DFT results

crystal	space group	method	remark	result	measured
Be2SnSiP4	I-4	r2SCAN	-	lattice thermal conductivity along a at 300 K by the Boltzmann equation in r2SCAN 46.24 W/(m K); lattice thermal conductivity along b at 300 K by the Boltzmann equation in r2SCAN 46.24 W/(m K); lattice thermal conductivity along c at 300 K by the Boltzmann equation in r2SCAN 36.88 W/(m K); free path beyond which half of the heat is carried at 300 K by the Boltzmann equation in r2SCAN 511.4 nm; mean lattice thermal conductivity with one isotope of each element at 300 K by the Boltzmann equation in r2SCAN 47.48 W/(m K); share of the heat-carrying phonons' scattering that is by four-phonon collisions at 300 K by the Boltzmann equation in r2SCAN 4.7 %	-
Sr4GeAs4	#218	r2SCAN+rVV10	-	lattice thermal conductivity along a at 300 K by the Boltzmann equation in r2SCAN 1.89 W/(m K); lattice thermal conductivity along b at 300 K by the Boltzmann equation in r2SCAN 1.89 W/(m K); lattice thermal conductivity along c at 300 K by the Boltzmann equation in r2SCAN 1.89 W/(m K); free path beyond which half of the heat is carried at 300 K by the Boltzmann equation in r2SCAN 73.2 nm; mean lattice thermal conductivity with one isotope of each element at 300 K by the Boltzmann equation in r2SCAN 1.90 W/(m K); share of the heat-carrying phonons' scattering that is by four-phonon collisions at 300 K by the Boltzmann equation in r2SCAN 2.8 %	-
MnK2S2	#72	r2SCAN+rVV10	without scattering by spins	lattice thermal conductivity along a at 300 K by the Boltzmann equation in r2SCAN 1.82 W/(m K); lattice thermal conductivity along b at 300 K by the Boltzmann equation in r2SCAN 1.17 W/(m K); lattice thermal conductivity along c at 300 K by the Boltzmann equation in r2SCAN 2.86 W/(m K); mean lattice thermal conductivity with one isotope of each element at 300 K by the Boltzmann equation in r2SCAN 1.96 W/(m K); lattice thermal conductivity in its best direction at 300 K by the Boltzmann equation in r2SCAN 2.86 W/(m K)	-
SnGeTe3	#162	r2SCAN+rVV10	without scattering by electrons; metallic, and in good metals electrons carry most of the heat; the lattice part leaves out scattering by electrons, so may be too high	lattice thermal conductivity along a at 300 K by the Boltzmann equation in r2SCAN 2.27 W/(m K); lattice thermal conductivity along b at 300 K by the Boltzmann equation in r2SCAN 2.27 W/(m K); lattice thermal conductivity along c at 300 K by the Boltzmann equation in r2SCAN 0.93 W/(m K); mean lattice thermal conductivity with one isotope of each element at 300 K by the Boltzmann equation in r2SCAN 1.85 W/(m K); lattice thermal conductivity in its best direction at 300 K by the Boltzmann equation in r2SCAN 2.27 W/(m K)	-
Mg2GeSe4	#62	r2SCAN	-	lattice thermal conductivity along a at 300 K by the Boltzmann equation in r2SCAN 1.90 W/(m K); lattice thermal conductivity along b at 300 K by the Boltzmann equation in r2SCAN 2.62 W/(m K); lattice thermal conductivity along c at 300 K by the Boltzmann equation in r2SCAN 3.74 W/(m K); free path beyond which half of the heat is carried at 300 K by the Boltzmann equation in r2SCAN 37.9 nm; mean lattice thermal conductivity with one isotope of each element at 300 K by the Boltzmann equation in r2SCAN 2.80 W/(m K); share of the heat-carrying phonons' scattering that is by four-phonon collisions at 300 K by the Boltzmann equation in r2SCAN 5.8 %	-
In4Se3	#58	r2SCAN	-	lattice thermal conductivity along a at 300 K by the Boltzmann equation in r2SCAN 0.62 W/(m K); lattice thermal conductivity along b at 300 K by the Boltzmann equation in r2SCAN 0.43 W/(m K); lattice thermal conductivity along c at 300 K by the Boltzmann equation in r2SCAN 1.09 W/(m K); free path beyond which half of the heat is carried at 300 K by the Boltzmann equation in r2SCAN 26.0 nm; mean lattice thermal conductivity with one isotope of each element at 300 K by the Boltzmann equation in r2SCAN 0.72 W/(m K); share of the heat-carrying phonons' scattering that is by four-phonon collisions at 300 K by the Boltzmann equation in r2SCAN 18.0 %	thermal conductivity 0.84 W/(m K) (polycrystal, 323 K, less the electrons' part, laser flash)
MgCd4O5	I-4	r2SCAN+rVV10	-	lattice thermal conductivity along a at 300 K by the Boltzmann equation in r2SCAN 7.06 W/(m K); lattice thermal conductivity along b at 300 K by the Boltzmann equation in r2SCAN 7.06 W/(m K); lattice thermal conductivity along c at 300 K by the Boltzmann equation in r2SCAN 5.53 W/(m K); free path beyond which half of the heat is carried at 300 K by the Boltzmann equation in r2SCAN 67.6 nm; mean lattice thermal conductivity with one isotope of each element at 300 K by the Boltzmann equation in r2SCAN 6.66 W/(m K); share of the heat-carrying phonons' scattering that is by four-phonon collisions at 300 K by the Boltzmann equation in r2SCAN 14.0 %	-
Ca3BO3P	#194	r2SCAN	-	lattice thermal conductivity along a at 300 K by the Boltzmann equation in r2SCAN 3.18 W/(m K); lattice thermal conductivity along b at 300 K by the Boltzmann equation in r2SCAN 3.18 W/(m K); lattice thermal conductivity along c at 300 K by the Boltzmann equation in r2SCAN 3.64 W/(m K); free path beyond which half of the heat is carried at 300 K by the Boltzmann equation in r2SCAN 14.4 nm; mean lattice thermal conductivity with one isotope of each element at 300 K by the Boltzmann equation in r2SCAN 3.39 W/(m K); share of the heat-carrying phonons' scattering that is by four-phonon collisions at 300 K by the Boltzmann equation in r2SCAN 11.3 %	-
In2AgPSe2	#119	r2SCAN+rVV10	-	lattice thermal conductivity along a at 300 K by the Boltzmann equation in r2SCAN 1.63 W/(m K); lattice thermal conductivity along b at 300 K by the Boltzmann equation in r2SCAN 1.63 W/(m K); lattice thermal conductivity along c at 300 K by the Boltzmann equation in r2SCAN 0.62 W/(m K); free path beyond which half of the heat is carried at 300 K by the Boltzmann equation in r2SCAN 8.1 nm; mean lattice thermal conductivity with one isotope of each element at 300 K by the Boltzmann equation in r2SCAN 1.30 W/(m K); share of the heat-carrying phonons' scattering that is by four-phonon collisions at 300 K by the Boltzmann equation in r2SCAN 38.5 %	-
Ca3SbBO3	#194	r2SCAN	-	lattice thermal conductivity along a at 300 K by the Boltzmann equation in r2SCAN 2.59 W/(m K); lattice thermal conductivity along b at 300 K by the Boltzmann equation in r2SCAN 2.59 W/(m K); lattice thermal conductivity along c at 300 K by the Boltzmann equation in r2SCAN 3.02 W/(m K); free path beyond which half of the heat is carried at 300 K by the Boltzmann equation in r2SCAN 23.7 nm; mean lattice thermal conductivity with one isotope of each element at 300 K by the Boltzmann equation in r2SCAN 2.77 W/(m K); share of the heat-carrying phonons' scattering that is by four-phonon collisions at 300 K by the Boltzmann equation in r2SCAN 12.4 %	-
Fe3Sr2O3Se2	#55	r2SCAN	without scattering by spins	lattice thermal conductivity along a at 300 K by the Boltzmann equation in r2SCAN 2.02 W/(m K); lattice thermal conductivity along b at 300 K by the Boltzmann equation in r2SCAN 1.33 W/(m K); lattice thermal conductivity along c at 300 K by the Boltzmann equation in r2SCAN 3.65 W/(m K); mean lattice thermal conductivity with one isotope of each element at 300 K by the Boltzmann equation in r2SCAN 2.35 W/(m K); lattice thermal conductivity in its best direction at 300 K by the Boltzmann equation in r2SCAN 3.65 W/(m K)	-
Cu3VTe2Se2	Cmm2	r2SCAN+rVV10	-	lattice thermal conductivity along a at 300 K by the Boltzmann equation in r2SCAN 7.20 W/(m K); lattice thermal conductivity along b at 300 K by the Boltzmann equation in r2SCAN 6.61 W/(m K); lattice thermal conductivity along c at 300 K by the Boltzmann equation in r2SCAN 6.43 W/(m K); free path beyond which half of the heat is carried at 300 K by the Boltzmann equation in r2SCAN 104.1 nm; mean lattice thermal conductivity with one isotope of each element at 300 K by the Boltzmann equation in r2SCAN 6.89 W/(m K); share of the heat-carrying phonons' scattering that is by four-phonon collisions at 300 K by the Boltzmann equation in r2SCAN 10.8 %	-